Computed values

Ga<sub>9</sub>Zr<sub>3</sub>H (Cm) / r2SCAN meta-GGA / mean atomic volume 16.2 Å3/atom
body-centered cubic Na / r2SCAN meta-GGA / mean atomic volume 37.7 Å3/atom; vs observed: volume 37.98 Å³/atom (78 K, diffraction)
AlAs / PET-OMat-S (machine-learned potential) / mean atomic volume 23.6 Å3/atom; vs observed: volume 22.67 Å³/atom (diffraction)
PdNiCaBa<sub>2</sub> (C2/m) / r2SCAN meta-GGA / mean atomic volume 33.3 Å3/atom
C15 ZrZn2 (Fd-3m) / DFT (PBE) / mean atomic volume 16.6 Å3/atom; vs observed: volume 16.86 Å³/atom (diffraction)
GdKCs<sub>4</sub>S<sub>4</sub> (I-4) / DFT (PBE) / mean atomic volume 39.9 Å3/atom
Ag<sub>2</sub>YB<sub>2</sub>C (I4/mmm) / DFT-LDA / mean atomic volume 13.1 Å3/atom
Pd (Fm-3m), +1.5% biaxial strain in the (001) plane / EAM (force field) / mean atomic volume 14.8 Å3/atom; vs observed: unstrained Pd (Fm-3m): volume 14.75 Å³/atom (diffraction)
CeLiFr<sub>2</sub>F<sub>6</sub> (Fm-3m) / r²SCAN+U / mean atomic volume 18.6 Å3/atom
HfTe<sub>5</sub> (Cmcm) / r²SCAN+rVV10 / mean atomic volume 33.6 Å3/atom; vs observed: volume 32.95 Å³/atom (diffraction)
Hg2SnCl6 (C2/m) / r2SCAN meta-GGA / mean atomic volume 30.5 Å3/atom
CaSr<sub>2</sub>N<sub>2</sub> (I4/mmm) / PW91 / mean atomic volume 22.5 Å3/atom
inverse perovskite Ca3NTl / vdW-DF-cx / mean atomic volume 23.3 Å3/atom
Tl<sub>2</sub>Se (R-3m) / r2SCAN meta-GGA / mean atomic volume 34.0 Å3/atom
Zr<sub>2</sub>SeS<sub>2</sub> (C2/m) / DFT (PBEsol) / mean atomic volume 20.5 Å3/atom
purple plague (Al<sub>2</sub>Au) / MACE-MPA-0 (machine-learned potential) / mean atomic volume 18.5 Å3/atom; vs observed: volume 18.00 Å³/atom (diffraction)
Li2MnF6 (P321) / r²SCAN+U / mean atomic volume 10.2 Å3/atom; vs observed: Li2MnF6 (P-3m1): volume 10.44 Å³/atom (diffraction)
NbScN<sub>2</sub>Br<sub>2</sub> (P2/c) / r²SCAN+rVV10 / mean atomic volume 20.2 Å3/atom
NbTa<sub>8</sub> (I4/mmm) / r2SCAN meta-GGA / mean atomic volume 18.0 Å3/atom
ScY<sub>2</sub>Si<sub>2</sub> (P4/mbm) / r2SCAN meta-GGA / mean atomic volume 22.3 Å3/atom
TcKF<sub>5</sub> (C2/c) / r²SCAN+rVV10 / mean atomic volume 14.7 Å3/atom
ZrSiO4 (I41/amd), at 20 GPa / rigid-ion Morse (force field) / mean atomic volume 10.2 Å3/atom; vs observed: ZrSiO4 (I41/amd) at ambient pressure: volume 10.94 Å³/atom (diffraction)
TiHf<sub>3</sub>C<sub>4</sub> (Pm-3m) / DFT (PBE) / mean atomic volume 12.1 Å3/atom
rock salt CaS, under biaxial strain of -0.8% in the (111) plane / DFT (PBEsol) / mean atomic volume 22.1 Å3/atom; vs observed: unstrained CaS (Fm-3m): volume 23.03 Å³/atom (diffraction)
rutile OsO<sub>2</sub> / r2SCAN meta-GGA / mean atomic volume 10.8 Å3/atom; vs observed: volume 10.75 Å³/atom (diffraction)
WNbTaC<sub>3</sub> (I4mm) / PET-OMAD-S (machine-learned potential) / mean atomic volume 10.7 Å3/atom
Ca<sub>2</sub>Cs<sub>3</sub>Br<sub>7</sub> (I4/mmm) / r²SCAN+rVV10 / mean atomic volume 38.5 Å3/atom
Ba2ZnIrO6 (Fm-3m) / r2SCAN meta-GGA / mean atomic volume 13.3 Å3/atom
CsCl-type RbBr (Pm-3m) / DFT (PBEsol) / mean atomic volume 33.8 Å3/atom; vs observed: RbBr (Fm-3m): volume 40.65 Å³/atom (diffraction)
CuRhHoSi<sub>2</sub> (P4/nmm) / r2SCAN meta-GGA / mean atomic volume 15.8 Å3/atom
Ba2As3P4Br (P21/m) / r²SCAN+rVV10 / mean atomic volume 27.1 Å3/atom
Sn (P6<sub>3</sub>/mmc) / r2SCAN meta-GGA / mean atomic volume 35.3 Å3/atom; vs observed: Sn (I41/amd): volume 27.06 Å³/atom (298 K, diffraction)